First-principles data

SrPbH6 (space group R-3, No. 148)
functional: PET-MAD-S 1.6 (machine-learned potential)
G_VRH: 10.36 GPa
VRH-averaged elastic modulus E: 28.14 GPa
elastic constant C11: 69.02 GPa
elastic constant C12: 17.69 GPa
elastic constant C13: 7.08 GPa
elastic constant C33: 97.14 GPa

YZrSb (space group P4/nmm)
functional: r²SCAN+rVV10
bulk modulus B: 89 GPa

Sr2RuNbO6 (space group P4/mmm, No. 123)
functional: r²SCAN
nearest-neighbour bond length d(Nb–O): 1.94 angstrom
nearest-neighbour bond length d(Ru–O): 2.00 angstrom
nearest-neighbour bond length d(Sr–O): 2.69 angstrom

Na3As-type Li3P, sulfur-on-phosphorus substitution, at the allowed chemical potentials that minimize its formation energy
functional: r²SCAN with HSE06 band edges
E_f(q = +1, EF = E_VBM): -0.95 eV
E_f(q = 0, EF = E_VBM): 0.31 eV

Ir(111)/TaN(10−10) (tungsten carbide structure)
functional: r²SCAN+rVV10
remark: this method failed its lab check
work of separation W_sep: 2.88 J m-2
work of adhesion Wad (at most 2γ_metal): 2.88 J m-2
contact angle θ: 91 °

TaRhB2 (space group Pnma, No. 62)
functional: r²SCAN
real part of the relative permittivity at 633 nm: 0.98
dielectric loss factor ε″ at 633 nm wavelength: 29

Zn2SbBr (space group I-42d, No. 122)
functional: r²SCAN+rVV10
Br 4p PDOS per atom integrated over occupied states: 5.6
centre of gravity of the occupied Br 4p states with respect to the top of the valence band: -3.88 eV

SnIrF6 (space group R-3, No. 148)
functional: PBEsol
remark: doubtful
density of electronic states g(E) within roughly 0.2 eV on either side of the Fermi level: 0.775 states/eV per atom

Sr5AgAu2 (space group I4/mcm)
functional: r²SCAN
computed band-gap energy (incl. SOC): 0.00 eV

Y2RhPdGa4 (space group Amm2, No. 38)
functional: r²SCAN
V/N: 18 A^3/atom

In2SnO5 (space group Pnma, No. 62)
functional: HSE06
enthalpy of formation: -1.6 eV per atom

Ca5B3O9F (space group Cm, No. 8)
functional: HSE06+BSE
n(589 nm) with excitonic effects: 1.751

Ti6Nb2Bi (space group P21/m, No. 11)
functional: r²SCAN
density of states at the Fermi level: 0.88 per eV per atom

tetragonal Ruddlesden–Popper Ca3Mn2O7
functional: HSE06
computed band-gap energy: 2.4 eV
measured: Ca3Mn2O7 (Cmc21): band gap 1.29 eV (polycrystal, 295 K, diffuse reflectance)

Ti3W(PO4)6 (space group R3, No. 146), carbon-on-oxygen substitution, 9b site (0.18, 0.72, 0.83), under growth conditions most favorable to the defect
functional: r²SCAN with HSE06 band edges
remark: further charges may be stable
E_f(q = +1, EF = E_VBM): 3.02 eV
E_f(q = 0, EF = E_VBM): 5.88 eV
E_f(q = -1, EF = E_VBM): 9.33 eV

AgTaO3 (space group Pnma, No. 62)
functional: r²SCAN
computed lowest direct bandgap including spin-orbit interaction: 2.24 eV